| Compound | Symmetry | Case | Method | Remark | Result | observed |
|---|---|---|---|---|---|---|
| CuFr₂BrCl₆ | I4/mmm | - | r2SCAN+rVV10 | - | average volume per atom 30 A^3/atom | - |
| GaAlN₂ | P3m1 | uniaxial [0001] strain of -1.2% | DFT (PBEsol) | - | lowest zone-center optical phonon frequency (negative if imaginary) 182.6 cm-1; ε_∞ (isotropic average) 5.100; n_∞ (orientational average) 2.258; n_e − n_o 0.029 | Al0.5Ga0.5N (alloy, P63mc): electronic permittivity 4.4 (film, in the basal plane, infrared ellipsometry) |
| InCoMn₂C | P4/mmm | - | DFT (r2SCAN) | - | plasma frequency 3.64 eV; rms Fermi velocity ⟨v_F²⟩^(1/2) 4.24 ×10⁵ m/s; bulk resistivity × electron mean free path 16.7 ×10⁻¹⁶ Ω m²; minimum unscreened plasma frequency 3.40 eV; maximum plasma frequency 3.75 eV; electrical resistivity times electron mean free path (ρ·λ) for transport along the best axis 15.3 ×10⁻¹⁶ Ω m² | - |
| CdCu₂GeTeSe₃ (001) | Cm | top layer a half-occupied layer of Cu, then TeSe, from the bulk band edges | hybrid DFT (HSE06) | - | surface electron affinity (EA) 4.1 eV | - |
| NbAg₂KSe₄ | Ama2 | - | r2SCAN+rVV10 | - | effective hole mass parallel to a 0.73 m0; hole effective mass along the c axis 2.5 m0; effective hole mass parallel to b 2.6 m0 | - |
| ZnRh₅Sc₄ | P4/mmm | - | DFT (r2SCAN) | - | single-crystal elastic constant C11 257 GPa; single-crystal elastic constant C12 108 GPa; single-crystal elastic constant C13 104 GPa; single-crystal elastic constant C33 269 GPa; single-crystal elastic constant C44 62.8 GPa; single-crystal elastic constant C66 70.1 GPa | - |
| columbite-type magnesium metavanadate | Pbcn | 300 K | DFT (r2SCAN) | - | 100 × F_cubic/F_harmonic at classical thermal displacements 15; four-phonon scattering as a percentage of all scattering of heat-carrying phonons 5; percentage of κ_lat carried by phonon coherences 17 | - |
| Li₅NBr₂ | Immm | electrons in the conduction band | HSE06 with spin–orbit coupling | - | largest ratio of power factor to scattering time at 600 K with a thermopower of at least 100 μV/K in magnitude 6.9 ×10¹⁰ W/(m K² s); largest ratio of power factor to scattering time at 900 K with a thermopower of at least 100 μV/K in magnitude 14 ×10¹⁰ W/(m K² s) | - |
| YMgPt2P2 | P63/mmc | - | DFT (r2SCAN) | metallic, and in good metals electrons carry most of the heat | B/G ratio 2.51; longitudinal sound velocity v_L 4.60 km s⁻¹; transverse sound velocity 2.35 km s⁻¹; average sound speed v_avg 2.63 km s⁻¹; θ_Debye 301 K; κ_L,min 0.77 W m-1 K-1 | - |
| PaFe₂F₁₁ | Ibam | - | r2SCAN+U | - | iron 3d occupation number per atom 5.5; centroid of the occupied Fe 3d PDOS (E_VBM = 0) -5.24 eV; protactinium 6d occupation number per atom 1.2; centroid of the occupied Pa 6d PDOS (E_VBM = 0) -3.37 eV; protactinium 5f occupation number per atom 1.2; centroid of the occupied Pa 5f PDOS (E_VBM = 0) -2.35 eV | - |
| CaSr₂F₆ | Immm | 600 K | DFT (r2SCAN) | - | phononic part of the thermal conductivity 2.7 W m-1 K-1; lattice contribution to thermal conductivity in the isotopically pure limit 2.7 W m-1 K-1; polycrystalline lattice thermal conductivity (100 nm grain size) 2.3 W m-1 K-1; phonon thermal diffusivity D_ph 1.0 mm²/s; volumetric heat capacity at constant volume 2.64 MJ/(m³ K); C_v-weighted anharmonic phonon linewidth as % of frequency 7.1 | - |
| FeNdBaO₄ | Pnma | - | r2SCAN+U | - | theoretical density 6.56 g/cc; energy above the lowest-energy combination of other phases -15 meV per atom | - |